tetragonal LaIr4B4 (space group P42/n, no. 86), non-spin-polarized by GGA-PBE => density ρ 13.25 g/cc, atomization energy per atom 7.08 eV per atom, total DOS at the Fermi energy 0.27 per eV per atom
tetragonal Hf2TaGe2 (space group P4/mbm, no. 127) by r²SCAN => net magnetic moment μ 0.0 Bohr magnetons per atom
cubic Nb12AlGe2Te (space group Fm-3, no. 202) by r2SCAN with the coupling to phonons => electronic specific heat coefficient γ calculated with r2SCAN 134.44 mJ/(mol K²)
trigonal Ni2ZnGe2 (space group P-3m1, no. 164) by r²SCAN => density ρ 7.95 g/cc, atomization energy per atom 3.91 eV per atom, total DOS at the Fermi energy 0.227 per eV per atom
ZnO (space group F-43m), at 3 GPa by PBE0@PBE => computed minimum direct band gap 3.225 eV; vs lab value: ZnO (zinc blende, F-43m) at ambient pressure: band gap 3.27 eV
triclinic Al23AsO36 (space group P1, no. 1) by r2SCAN+rVV10 => net magnetic moment μ 0.0 Bohr magnetons per atom
rocksalt SrTe (space group Fm-3m, no. 225) by GLLB-SC => reciprocal of the direction-averaged inverse hole effective mass 0.415 m_0
germanium containing 10^19.9 gallium atoms per cm³, grown in a 10^−4 bar hydrogen atmosphere at 900 °C and then heat-treated at 600 °C by VASP (PBEsol with hybrid band edges) => log10 of the free hole concentration p in cm⁻³ 19.90, acceptor binding energy 0.00817 eV, log₁₀ of the concentration of compensating charges in cm⁻³ 12.85, supersaturation of the dopant -0.519 eV
monoclinic LiCo5 (space group C2/m, no. 12) by GGA-PBE => density ρ 7.61 g/cc, signed distance to the hull of all other phases (positive above) 94 meV atom⁻¹, atomization energy per atom 4.36 eV per atom, total DOS at the Fermi energy 0.95 per eV per atom
orthorhombic CoNi2 (space group Pnma, no. 62) by r²SCAN => max. atomic moment 2.01 μB, saturation magnetization 1.22 T, magnitude of the spin polarisation P at the Fermi energy 59 %, E(lowest non-FM order) − E(FM) 95 meV per magnetic atom
cubic MnCoAlSi (space group F-43m, no. 216), [111] axis strained uniaxially by +1.5% by PET-OMat-S (machine-learned potential) => frequency of the lowest Γ-point optical mode (negative values denote imaginary frequencies) 229.8 cm^-1
monoclinic RbMn4AsSe3 (space group Cm, no. 8) by r2SCAN+rVV10 => density ρ 4.51 g/cc, signed distance to the hull of all other phases (positive above) 88 meV atom⁻¹, atomization energy per atom 3.70 eV per atom
rhombohedral MnO2 (space group R-3m, no. 166) by HSE => computed minimum direct energy gap 3.93 eV; vs lab value: MnO2 (pyrolusite, P42/mnm): band gap 0.25 eV
rhombohedral Rb4Ge4Si3O16 (space group R3m, no. 160) by r²SCAN => computed minimum direct energy gap 4.23 eV
Mg3ZnO4 (space group P4/mmm), -2.4% biaxial strain in the (001) plane, other dimensions held by r²SCAN => strain energy per atom 15.72 meV atom⁻¹, direction-averaged in-plane stress σip (positive for tension) -11.63 GPa
cubic NbIr3 (space group Pm-3m, no. 221) by PET-OMAD-S (machine-learned potential) (remark: without LO-TO splitting) => highest Γ-point phonon frequency 164 cm^-1
tetragonal KTlCl2 (space group P4/mmm, no. 123) by DD-r2SCANH with spin-orbit coupling => computed bandgap 5.1 eV
orthorhombic CsPbCl3 (space group Pnma, no. 62) by r2SCAN+rVV10 => mean atomic volume 35 Å³ per atom; vs lab value: CsPbCl3 (Pm-3m): volume 35.22 Å³/atom (diffraction)
rhombohedral TlNbO3 (space group R3m, no. 160) by HSE => computed minimum direct energy gap 2.26 eV
orthorhombic Ti4Ta2MoWSi8 (space group Amm2, no. 38) by GGA-PBE => DOS near EF (about ±0.4 eV) 0.496 states/eV per atom
α-PbO2 (space group Pbcn, no. 60) by r²SCAN => compression modulus 125 GPa; vs lab value: bulk modulus 141 GPa (II)
monoclinic BiSbTe3 (space group P2/m, no. 10), sheet, layer count 1 by PBE+D4 => energy of cleavage 0.4 J/m^2
tetragonal SnSi2Ge3(100) surface (space group I-4m2, no. 119), H-terminated 6.1 Å slab by GGA-PBE => E_vac − E_VBM 4.4 eV
cubic Pt2Si (space group Fm-3m, no. 225) by r²SCAN => density ρ 15.03 g/cc, signed distance to the hull of all other phases (positive above) 14 meV atom⁻¹, atomization energy per atom 6.10 eV per atom, total DOS at the Fermi energy 0.66 per eV per atom; vs lab value: Pt2Si (α, ZrH2 type, I4/mmm): density 15.196 g/cm³ (at 34 at.% Si, X-ray density)